Calculated properties

P-type conduction in t-Te was studied in r2SCAN + spin-orbit coupling (remark: The undoped crystal's own electrons and holes change the coefficient by 10 μV/K or more up to 10¹⁸ per cm³ at 300 K, up to 10¹⁹ at 600 K and up to 10²⁰ at 900 K, and the second set's often at heavier doping and lower temperature too. Those values hang on the gap, and on giving electrons and holes the same relaxation time. r2SCAN usually makes a gap too narrow. HSE06 gives these bands a gap of 0.37 eV), where its maximum power factor divided by relaxation time at room temperature with a Seebeck coefficient magnitude of at least 100 μV/K equals 16 ×10¹⁰ W/(m K² s). Within HSE06, Sr on K's site in alpha-KHF2 (I4/mcm) is found to have a (+/0) level relative to the valence band maximum of 9.18 eV and a (+/0) level's depth below the conduction band minimum of 0.22 eV. Within r²SCAN, monoclinic VCrLi₂Se₄ (P2/m) is found to have a minimum chromium–selenium bond distance d_min of 2.55 Å, a minimum vanadium–selenium bond distance d_min of 2.57 Å and a minimum lithium–selenium bond distance d_min of 2.73 Å. Within HSE06+D3, α-CF₄ (C2/c) (under an applied pressure of 1.5 GPa) is found to have a cell volume per atom of 11.7 Å3/atom. Experimentally, CF4 (C2/c) at ambient pressure has a volume of 13.32 Å³/atom (diffraction). Within r²SCAN, tetragonal Mo₂VTi (P4/mmm) is found to have an abs(CQ) for V of 0.466 MHz, a max. NQR freq. (V) of 0.100 MHz, a Vzz at the Mo nucleus of 0.41 ×10²¹ V/m², a ηQ(Mo) of 0.00, an abs(CQ) for Mo of 0.217 MHz and a max. NQR freq. (Mo) of 0.065 MHz. Within r²SCAN, rhombohedral MnV₃Ta₂ (R3̄m) is found to have an interband ε2 at 0.5 eV of 22, an interband ε2 at 0.75 eV of 27, an interband ε2 at 1 eV of 34, an interband ε2 at 1.25 eV of 36, an interband ε2 at 1.5 eV of 43 and an interband ε2 at 2 eV of 43. Within r²SCAN, rhombohedral Al₄Ir₂CoLa (R3̄m) is found to have a bulk modulus K of 122 GPa. monoclinic NiMgP₂O₇ (C2) was studied in r2SCAN+U, where its average second-order on-site IFC of Mg atoms equals 145 N/m, its average second-order on-site IFC of Ni atoms equals 174 N/m, its average second-order on-site IFC of P atoms equals 1022 N/m and its average second-order on-site IFC of O atoms equals 376 N/m.